First-principles data

CuPd3Ni2 [#123]; DFT (r2SCAN); net moment: 0.4 μB/atom
Sc4Sr3O9 [#146], vacancy on the oxygen sublattice (V_O), site 9b at 0.01 0.57 0.03; r²SCAN with HSE06 band edges (remark: The perfect crystal gains by a distortion that a defect or a carrier set off in another calculation, so it is probably unstable at 0 K, and these numbers are for the undistorted form); unpaired electrons (charge +2): 0.00; unpaired electrons (charge +1): 1; unpaired electrons (charge 0): 0.00; unpaired electrons (charge -1): 1
Cd0.75Mg0.25S0.9375Te0.0625/Hg0.6875Mg0.3125S0.6875Se0.3125 on InP(001); HSE06+SOC; electron barrier from the first layer into the second: -0.822 eV; hole barrier from the first layer into the second: -0.287 eV; calculated first layer's gap: 2.212 eV; calculated second layer's gap: 1.102 eV
rhombohedral antimony triiodide; HSE06+D3; calculated least direct gap: 2.58 eV; vs experiment: band gap 2.3 eV
C28H24O4 [P-1]; r²SCAN+rVV10; mean Bader basin volume (C): 10.2 Å³; mean Bader basin volume (H): 6.4 Å³; mean Bader basin volume (O): 16.5 Å³
CeCuOTe [P21/m]; DFT (r2SCAN); gap slope with pressure: -43.9 meV/GPa; calculated gap slope with log volume: 3.08 eV; calculated least direct gap slope with log volume: 3.08 eV; log moment slope with log volume: 0.11; hydrostatic bulk modulus: 70.1 GPa
Pnma SrH2(001) on P-4m2 InGaSb2(001) [zincblende (100)]; r²SCAN+rVV10 with HSE06 band edges; valence offset (film less substrate): -2.80 eV; conduction offset (film less substrate): 1.30 eV
AlB2-type manganese diboride; rev-vdW-DF2; energy of formation: -0.3 eV/atom; vs experiment: formation enthalpy -63.3 kJ/mol (298 K, solution calorimetry)
TcBaN3 [#63]; SevenNet-l3i5 (machine-learned potential); energy of formation: -0.4 eV/atom
CuYCaSe3 [#11]; DFT (r2SCAN); mean Bader basin volume (Ca): 14.3 Å³; mean Bader basin volume (Y): 14.9 Å³; mean Bader basin volume (Cu): 13.8 Å³; mean Bader basin volume (Se): 33.6 Å³
BaAuSeF [Cmme], electrons; r²SCAN+SOC; highest power factor over relaxation time (300 K): 5.8 ×10¹⁰ W/(m K² s); highest power factor over relaxation time (600 K): 18 ×10¹⁰ W/(m K² s); highest power factor over relaxation time (900 K): 31 ×10¹⁰ W/(m K² s)
rock-salt zirconium carbide [#225]; DFT-LDA; volume: 12 Å³/atom; vs experiment: volume 12.98 Å³/atom (298 K, diffraction)
PuBa2TlF8 [#119]; r²SCAN+U; sizes of spin moments (with spin-orbit coupling, Pu): 4.34 μB; net spin moment (with spin-orbit coupling): 4.85 μB per formula unit
ZrPuAcO6 [#163]; DFT (r2SCAN); net moment: 0.0 μB/atom
GaZnAg2S4 [#82]; DFT (r2SCAN); shear modulus: 18.2 GPa; Young's modulus: 50.1 GPa; Poisson ratio: 0.38; density: 4.67 g/cm³; hydrostatic bulk modulus: 68.3 GPa; universal anisotropy index: 1.3
wurtzite aluminum phosphide; r²SCAN shifted to the HSE06 gap; refractive index at 589 nm (across c): 2.87; refractive index at 589 nm (along c): 2.94; vs experiment: AlP (F-43m): refractive index 2.97 (at the band gap energy); AlP (zincblende, F-43m): refractive index 3.027 (300 K)